Computed values

crystal & symmetry & case & experimental value & method & calculated E$_{g}$ [eV] \\
\hline
Ca3Sb2S4Te2 & R-3m & +0.75% biaxial strain in the (0001) plane & - & HSE06+D3(BJ) & 1.31 \\
YNiGe3 & Cmmm & - & band gap = 0 eV (a metal, no gap) & HISS & 0.00 \\
InGa3S4 & R3m & at 8 GPa & - & MS0 & 1.34 \\
monoclinic PbCl$_{2}$ (plumbous chloride) & No. 11 & (100) plane strained biaxially by +1% & PbCl2 (Pnma): band gap = 4.86 eV (probably a direct gap, at an unstated temperature, from optical spectra, on microcrystals embedded in NaCl) & DSH & 5.35 \\
tetragonal Hg$_{2}$SrF$_{8}$ & No. 82 & - & - & r2SCAN meta-GGA & 0.96 \\
orthorhombic CuYBaSe$_{3}$ & No. 63 & - & - & DD-r²SCANH+SOC & 2.04 \\
triclinic Sn$_{2}$Hg$_{3}$RbCsS$_{8}$ & No. 1 & - & - & optB88-vdW & 1.38 \\
monoclinic Ag$_{2}$BaSiTe$_{3}$Se & No. 8 & - & - & HSE06 hybrid DFT & 1.09 \\
tetragonal ordered Sn$_{0.5}$Si$_{0.5}$P & No. 122 & - & - & HSE06 hybrid DFT & 0.00 \\
orthorhombic V$_{4}$CaO$_{10}$ & No. 25 & - & - & HSE06 hybrid DFT & 1.65 \\
MnC2O4·3H2O & Pcca & - & - & HSE06 hybrid DFT & 4.27 \\
WCo2Pt & I-4m2 & spins ferromagnetic & - & LDA (VWN) & 0.00 \\